InCu2BSe4 (I-4) by PET-OMAD-S (machine-learned potential) -> lowest optical-branch frequency at the BZ center (negative for an imaginary mode) 58.93 cm⁻¹, linear CTE α_avg (300 K) 8.248 10⁻⁶/K, mean Gruneisen parameter ⟨γ⟩ (300 K) 0.978, molar heat capacity at constant pressure and 300 K 182.88 J/(mol K), 298.15 K entropy 270.24 J/(mol K)
Mg2Ca6N (Fm-3m) by PET-OMAD-S (machine-learned potential) -> lowest optical-branch frequency at the BZ center (negative for an imaginary mode) 59.92 cm⁻¹, linear CTE α_avg (300 K) 12.32 10⁻⁶/K, mean Gruneisen parameter ⟨γ⟩ (300 K) 0.707, molar heat capacity at constant pressure and 300 K 212.85 J/(mol K), 298.15 K entropy 303.30 J/(mol K)
CdAs2 (I4_122) by PET-OMAD-S (machine-learned potential) -> lowest optical-branch frequency at the BZ center (negative for an imaginary mode) 45.82 cm⁻¹, linear CTE α_avg (300 K) 6.832 10⁻⁶/K, mean Gruneisen parameter ⟨γ⟩ (300 K) 0.512, molar heat capacity at constant pressure and 300 K 71.76 J/(mol K), 298.15 K entropy 122.43 J/(mol K)
PtAs2 (C2/c) by r²SCAN -> lowest optical-branch frequency at the BZ center (negative for an imaginary mode) 73.06 cm⁻¹, linear CTE α_avg (300 K) 5.281 10⁻⁶/K, mean Gruneisen parameter ⟨γ⟩ (300 K) 0.680, molar heat capacity at constant pressure and 300 K 69.72 J/(mol K), 298.15 K entropy 96.93 J/(mol K)
Au (R-3m) by PET-OMAD-S (machine-learned potential) -> lowest optical-branch frequency at the BZ center (negative for an imaginary mode) 35.21 cm⁻¹, linear CTE α_avg (300 K) 16.04 10⁻⁶/K, mean Gruneisen parameter ⟨γ⟩ (300 K) 3.234, molar heat capacity at constant pressure and 300 K 25.68 J/(mol K), 298.15 K entropy 48.52 J/(mol K) [experiment: Au (Fm-3m): Grüneisen parameter 2.97, standard entropy 47.4 J/(mol K) (298.15 K, evaluated compilation); Au (fcc, Fm-3m): linear thermal expansion coefficient 14.16 10⁻⁶/K (273 to 373 K); Au (phase not stated): heat capacity 25.4 J/(mol K) (293 K, listed as c_v)]
Nb2CaO6 (C2/m) by PBEsol -> lowest optical-branch frequency at the BZ center (negative for an imaginary mode) 140.2 cm⁻¹, average ε_∞ 4.292, linear CTE α_avg (300 K) 4.954 10⁻⁶/K, mean Gruneisen parameter ⟨γ⟩ (300 K) 0.623, molar heat capacity at constant pressure and 300 K 171.27 J/(mol K), 298.15 K entropy 177.84 J/(mol K) [experiment: Nb2CaO6 (Pbcn): heat capacity 171.8 J/(mol K) (298.15 K), standard entropy 167.3 J/(mol K) (298.15 K, relaxation calorimetry)]
Ag2CaTe2 (P-3m1) by r²SCAN -> lowest optical-branch frequency at the BZ center (negative for an imaginary mode) 44.17 cm⁻¹, linear CTE α_avg (300 K) 20.24 10⁻⁶/K, linear thermal expansion coefficient perpendicular to the c axis at 300 K 28.84 10⁻⁶/K, mean Gruneisen parameter ⟨γ⟩ (300 K) 1.923, molar heat capacity at constant pressure and 300 K 126.45 J/(mol K), 298.15 K entropy 242.05 J/(mol K)
Ge3SnO8 (Pmmm) by PET-OMAD-S (machine-learned potential) -> lowest optical-branch frequency at the BZ center (negative for an imaginary mode) 78.91 cm⁻¹, linear CTE α_avg (300 K) 5.640 10⁻⁶/K, mean Gruneisen parameter ⟨γ⟩ (300 K) 1.187, molar heat capacity at constant pressure and 300 K 217.2 J/(mol K), 298.15 K entropy 194.0 J/(mol K)
ZrSeTe (F-43m) by r²SCAN -> lowest optical-branch frequency at the BZ center (negative for an imaginary mode) 55.41 cm⁻¹, linear CTE α_avg (300 K) 12.02 10⁻⁶/K, mean Gruneisen parameter ⟨γ⟩ (300 K) 0.928, molar heat capacity at constant pressure and 300 K 72.84 J/(mol K), 298.15 K entropy 119.46 J/(mol K)
TiMo3 (P4/mmm) by PET-OMAD-S (machine-learned potential) -> lowest optical-branch frequency at the BZ center (negative for an imaginary mode) 146.6 cm⁻¹, linear CTE α_avg (300 K) 6.005 10⁻⁶/K, mean Gruneisen parameter ⟨γ⟩ (300 K) 1.482, molar heat capacity at constant pressure and 300 K 93.04 J/(mol K), 298.15 K entropy 113.16 J/(mol K)
Y2CuGa (Fm-3m) by PET-OMAD-S (machine-learned potential) -> lowest optical-branch frequency at the BZ center (negative for an imaginary mode) 72.85 cm⁻¹, linear CTE α_avg (300 K) 14.86 10⁻⁶/K, mean Gruneisen parameter ⟨γ⟩ (300 K) 1.560, molar heat capacity at constant pressure and 300 K 99.16 J/(mol K), 298.15 K entropy 172.84 J/(mol K)
CdY2Ag (Fm-3m) by r²SCAN -> lowest optical-branch frequency at the BZ center (negative for an imaginary mode) 62.28 cm⁻¹, linear CTE α_avg (300 K) 12.84 10⁻⁶/K, mean Gruneisen parameter ⟨γ⟩ (300 K) 1.546, molar heat capacity at constant pressure and 300 K 101.68 J/(mol K), 298.15 K entropy 189.04 J/(mol K)
AgScTe2 (P-42_1m) by PBEsol -> lowest optical-branch frequency at the BZ center (negative for an imaginary mode) 45.86 cm⁻¹, linear CTE α_avg (300 K) 14.93 10⁻⁶/K, linear thermal expansion coefficient perpendicular to the c axis at 300 K 32.51 10⁻⁶/K, linear expansion coefficient α_∥c at 300 K -20.23 10⁻⁶/K, mean Gruneisen parameter ⟨γ⟩ (300 K) 1.533, molar heat capacity at constant pressure and 300 K 98.64 J/(mol K)
TlSiP (R3m) by r²SCAN -> lowest optical-branch frequency at the BZ center (negative for an imaginary mode) 31.26 cm⁻¹, linear CTE α_avg (300 K) 5.886 10⁻⁶/K, linear thermal expansion coefficient perpendicular to the c axis at 300 K 5.694 10⁻⁶/K, linear expansion coefficient α_∥c at 300 K 6.269 10⁻⁶/K, mean Gruneisen parameter ⟨γ⟩ (300 K) 0.760, molar heat capacity at constant pressure and 300 K 66.66 J/(mol K)
AuPd2 (Immm) by r²SCAN -> lowest optical-branch frequency at the BZ center (negative for an imaginary mode) 97.86 cm⁻¹, linear CTE α_avg (300 K) 12.54 10⁻⁶/K, mean Gruneisen parameter ⟨γ⟩ (300 K) 2.508, molar heat capacity at constant pressure and 300 K 76.86 J/(mol K), 298.15 K entropy 121.35 J/(mol K)
Ru2HfSi (Fm-3m) by PET-OMAD-S (machine-learned potential) -> lowest optical-branch frequency at the BZ center (negative for an imaginary mode) 193.8 cm⁻¹, linear CTE α_avg (300 K) 6.592 10⁻⁶/K, mean Gruneisen parameter ⟨γ⟩ (300 K) 1.766, molar heat capacity at constant pressure and 300 K 92.28 J/(mol K), 298.15 K entropy 109.64 J/(mol K)
In2STe2 (Imm2) by PET-OMAD-S (machine-learned potential) -> lowest optical-branch frequency at the BZ center (negative for an imaginary mode) 46.31 cm⁻¹, linear CTE α_avg (300 K) 13.87 10⁻⁶/K, mean Gruneisen parameter ⟨γ⟩ (300 K) 0.639, molar heat capacity at constant pressure and 300 K 120.55 J/(mol K), 298.15 K entropy 219.30 J/(mol K)
CoMn3 (Pm-3m) by r²SCAN (remark: doubtful) -> lowest optical-branch frequency at the BZ center (negative for an imaginary mode) 124.1 cm⁻¹, linear CTE α_avg (300 K) 9.092 10⁻⁶/K, mean Gruneisen parameter ⟨γ⟩ (300 K) 2.186, molar heat capacity at constant pressure and 300 K 96.72 J/(mol K), 298.15 K entropy 109.60 J/(mol K)
Al2GaN2Sb (P2_1) by PET-OMAD-S (machine-learned potential) -> lowest optical-branch frequency at the BZ center (negative for an imaginary mode) 101.9 cm⁻¹, linear CTE α_avg (300 K) 5.757 10⁻⁶/K, mean Gruneisen parameter ⟨γ⟩ (300 K) 0.944, molar heat capacity at constant pressure and 300 K 118.56 J/(mol K), 298.15 K entropy 123.24 J/(mol K)
AuGaSe2 (P42/m) by r²SCAN -> lowest optical-branch frequency at the BZ center (negative for an imaginary mode) 43.12 cm⁻¹, linear CTE α_avg (300 K) 0.878 10⁻⁶/K, linear thermal expansion coefficient perpendicular to the c axis at 300 K -0.797 10⁻⁶/K, linear expansion coefficient α_∥c at 300 K 4.228 10⁻⁶/K, mean Gruneisen parameter ⟨γ⟩ (300 K) 0.016, molar heat capacity at constant pressure and 300 K 94.92 J/(mol K)
AlScN2 (R3m) by PBEsol -> lowest optical-branch frequency at the BZ center (negative for an imaginary mode) 69.54 cm⁻¹, linear CTE α_avg (300 K) 3.484 10⁻⁶/K, linear thermal expansion coefficient perpendicular to the c axis at 300 K 3.981 10⁻⁶/K, linear expansion coefficient α_∥c at 300 K 2.491 10⁻⁶/K, mean Gruneisen parameter ⟨γ⟩ (300 K) 0.751, molar heat capacity at constant pressure and 300 K 69.08 J/(mol K)
Y2S2Se (Immm) by r²SCAN -> lowest optical-branch frequency at the BZ center (negative for an imaginary mode) 65.33 cm⁻¹, linear CTE α_avg (300 K) 7.217 10⁻⁶/K, mean Gruneisen parameter ⟨γ⟩ (300 K) 0.818, molar heat capacity at constant pressure and 300 K 116.85 J/(mol K), 298.15 K entropy 165.50 J/(mol K)
AuBa2P (Fm-3m) by r²SCAN -> lowest optical-branch frequency at the BZ center (negative for an imaginary mode) 63.96 cm⁻¹, linear CTE α_avg (300 K) 17.26 10⁻⁶/K, mean Gruneisen parameter ⟨γ⟩ (300 K) 1.617, molar heat capacity at constant pressure and 300 K 100.28 J/(mol K), 298.15 K entropy 198.08 J/(mol K)
IrRu (P4/mmm) by LDA -> lowest optical-branch frequency at the BZ center (negative for an imaginary mode) 159.4 cm⁻¹, linear CTE α_avg (300 K) 6.151 10⁻⁶/K, linear thermal expansion coefficient perpendicular to the c axis at 300 K 5.802 10⁻⁶/K, linear expansion coefficient α_∥c at 300 K 6.848 10⁻⁶/K, mean Gruneisen parameter ⟨γ⟩ (300 K) 2.428, molar heat capacity at constant pressure and 300 K 49.00 J/(mol K)